Ga4PAs3 (Pm) by r2SCAN => a-axis lattice constant 6.874 Å, lattice constant b 3.968 Å, cell parameter along the c axis 13.16 Å
Ge2 Mn1 Se4 (No. 166), Al<sub>Mn</sub> defect, 1 in 4 by r2SCAN+rVV10 => a-axis lattice constant 3.710 Å, cell parameter along the c axis 38.79 Å, average nearest-neighbor distance at the 6-coordinate dopant site 2.551 Å, relative change in volume per atom 0.528 %
I1 Se1 Y1 (No. 59), -2% biaxial strain in the (001) plane by HSE06+D3 => a-axis lattice constant 4.141 Å, lattice constant b 5.500 Å, cell parameter along the c axis 9.444 Å, ρ<sub>calc</sub> 4.552 g/cc, mean NN distance 2.860 Å, shortest I nearest-neighbour distance 3.016 Å
Ca2SnO4 (Pbam), at 12 GPa by r2SCAN => a-axis lattice constant 5.622 Å, lattice constant b 9.385 Å, cell parameter along the c axis 3.198 Å, ρ<sub>calc</sub> 5.174 g/cc, mean NN distance 2.111 Å, shortest Ca nearest-neighbour distance 2.283 Å; vs observed: Ca2SnO4 (orthorhombic Pb2PtO4-type, Pbam): a = 5.75, b = 9.699, c = 3.266 Å (powder XRD, on the paper's own axes)
olivine-type Cd2GeO4 (Pnma) by r2SCAN0 => a-axis lattice constant 11.114 Å, lattice constant b 6.556 Å, cell parameter along the c axis 5.186 Å; vs observed: a = 11.12, b = 6.57, c = 5.19 Å (diffraction, on the paper's own axes)
Al3 Fe1 Rh2 (No. 123) by r2SCAN => a-axis lattice constant 2.930 Å, cell parameter along the c axis 8.807 Å, ρ<sub>calc</sub> 7.524 g/cc, mean NN distance 2.512 Å
Al5 In2 P5 Sb2 (No. 160) by HSE06 => a-axis lattice constant 4.092 Å, cell parameter along the c axis 70.42 Å, ρ<sub>calc</sub> 3.721 g/cc, mean NN distance 2.461 Å, shortest P nearest-neighbour distance 2.354 Å, maximum distance from P to its first-shell neighbors 2.563 Å
Ga2 Nb1 O8 P1 (No. 81) by HSE06 => a-axis lattice constant 5.326 Å, cell parameter along the c axis 7.988 Å, ρ<sub>calc</sub> 2.867 g/cc, mean NN distance 1.694 Å, average bond length from Nb to its 4 closest atoms 1.822 Å
K2 Mg2 O7 Si2 (No. 162), at 4.5 GPa by HSE06 => a-axis lattice constant 5.027 Å, cell parameter along the c axis 6.524 Å, ρ<sub>calc</sub> 3.430 g/cc, mean NN distance 1.865 Å, shortest K nearest-neighbour distance 2.707 Å, maximum distance from K to its first-shell neighbors 3.355 Å
Ba2 Cl1 Cs1 S4 Sn1 (No. 14) by rVV10 => a-axis lattice constant 10.049 Å, lattice constant b 8.910 Å, cell parameter along the c axis 12.586 Å, β angle 90.71 deg
Al2 In2 P1 Sb3 (No. 1), Ge<sub>Sb</sub> defect (site 2 of 3), 1 in 12 by r2SCAN => a-axis lattice constant 4.331 Å, lattice constant b 7.546 Å, cell parameter along the c axis 7.590 Å, average nearest-neighbor distance at the 4-coordinate dopant site 2.544 Å, relative change in volume per atom -1.398 %
ordered Li<sub>2</sub>S<sub>0.5</sub>Se<sub>0.5</sub> (No. 123) by r2SCAN => a-axis lattice constant 4.115 Å, cell parameter along the c axis 5.844 Å, ρ<sub>calc</sub> 2.329 g/cc, mean NN distance 2.504 Å
Na2CaO2 (P-3m1) by r2SCAN => a-axis lattice constant 3.612 Å, cell parameter along the c axis 6.025 Å, ρ<sub>calc</sub> 2.879 g/cc, mean NN distance 2.301 Å
Er3Al5O12 (Ia-3d) by vdW-DF3-opt2 => a-axis lattice constant 11.969 Å; vs observed: a = 11.962 Å (garnet)
Ba2Pt (R-3m) by r2SCAN => a-axis lattice constant 4.589 Å, cell parameter along the c axis 22.70 Å, ρ<sub>calc</sub> 5.652 g/cc
ordered Sc<sub>0.25</sub>Al<sub>0.75</sub>N (No. 160), +0.75% biaxial strain in the (0001) plane by r2SCAN => a-axis lattice constant 3.190 Å, cell parameter along the c axis 31.38 Å, ρ<sub>calc</sub> 3.278 g/cc, mean NN distance 1.916 Å, shortest Al nearest-neighbour distance 1.888 Å, maximum distance from Al to its first-shell neighbors 1.939 Å
CsCl-type ruthenium monosilicide (No. 221), Sc<sub>Ru</sub> defect, 1 in 16 by r2SCAN => a-axis lattice constant 2.937 Å, average nearest-neighbor distance at the 8-coordinate dopant site 2.647 Å, relative change in volume per atom 2.366 %
InCrO2 (R-3m), Mg substituting for In, 1 in 7 by PBEsol => a-axis lattice constant 2.973 Å, cell parameter along the c axis 19.47 Å, average nearest-neighbor distance at the 2-coordinate dopant site 2.139 Å, relative change in volume per atom -1.434 %
Se1 Ta2 (No. 129), -0.8% uniaxial strain along [110] by r2SCAN+D3(BJ) => a-axis lattice constant 3.353 Å, cell parameter along the c axis 9.933 Å, ρ<sub>calc</sub> 13.11 g/cc, mean NN distance 2.703 Å, shortest Ta nearest-neighbour distance 2.650 Å, maximum distance from Ta to its first-shell neighbors 3.353 Å; vs observed: unstrained Se1 Ta2 (P4/nmm): a = 3.375, c = 9.832 Å
Ge4SiC (P3m1), at 10 GPa by r2SCAN => a-axis lattice constant 3.588 Å, cell parameter along the c axis 9.063 Å, ρ<sub>calc</sub> 5.432 g/cc, mean NN distance 2.158 Å, shortest Si nearest-neighbour distance 2.127 Å, maximum distance from Si to its first-shell neighbors 2.311 Å
chalcopyrite silver gallium selenide by r2SCAN => a-axis lattice constant 6.016 Å, cell parameter along the c axis 10.995 Å; vs observed: a = 5.985, c = 10.9 Å (chalcopyrite, 298 K)
Al1 Ga2 N2 P1 (No. 186) by r2SCAN+rVV10 => a-axis lattice constant 3.382 Å, cell parameter along the c axis 16.82 Å, ρ<sub>calc</sub> 4.493 g/cc, mean NN distance 1.987 Å, shortest Ga nearest-neighbour distance 1.944 Å, maximum distance from Ga to its first-shell neighbors 2.040 Å
C1 Hf3 N3 Zr1 (No. 221), O<sub>N</sub> defect, 1 in 12 by r2SCAN => a-axis lattice constant 4.562 Å, average nearest-neighbor distance at the 6-coordinate dopant site 2.358 Å, relative change in volume per atom 0.085 %
Cu2 Ga1 Mg3 Y3 (No. 189), Zn<sub>Mg</sub> defect, 1 in 9 by r2SCAN => a-axis lattice constant 7.601 Å, cell parameter along the c axis 3.862 Å, average nearest-neighbor distance at the 12-coordinate dopant site 3.098 Å, relative change in volume per atom -1.617 %
boron nitride (No. 187), -1.5% uniaxial strain along [1-100] by r2SCAN+rVV10 => a-axis lattice constant 2.474 Å, ρ<sub>calc</sub> 2.368 g/cc, mean NN distance 1.428 Å, shortest B nearest-neighbour distance 1.428 Å, maximum distance from B to its first-shell neighbors 1.439 Å, average strain perpendicular to the loading direction 0.152 %; vs observed: unstrained BN (cubic, zincblende, F-43m): density = 3.48 g/cm³ (theoretical density); unstrained BN (α-BN, graphite type, P-6m2): a = 2.504, c = 6.674 Å
Al1 La1 O5 Si1 (No. 15) by r2SCAN => a-axis lattice constant 6.594 Å, lattice constant b 8.784 Å, cell parameter along the c axis 6.771 Å, ρ<sub>calc</sub> 4.967 g/cc, mean NN distance 1.762 Å, interaxial angle β in the conventional cell 110.9 deg
Ir1 La1 (No. 194), Ba<sub>La</sub> defect, 1 in 16 by r2SCAN => a-axis lattice constant 4.503 Å, cell parameter along the c axis 5.759 Å, average nearest-neighbor distance at the 6-coordinate dopant site 3.061 Å, relative change in volume per atom 0.796 %
copper metaborate CuB2O4 by r2SCAN+U => a-axis lattice constant 11.491 Å, cell parameter along the c axis 5.627 Å; vs observed: a = 11.497, c = 5.629 Å (single crystal, 298 K, single-crystal X-ray diffraction)
Ag1 Au2 Zn1 (No. 123), at 6 GPa by r2SCAN (remark: doubtful: two programs disagree under PBEsol) => a-axis lattice constant 2.972 Å, cell parameter along the c axis 7.171 Å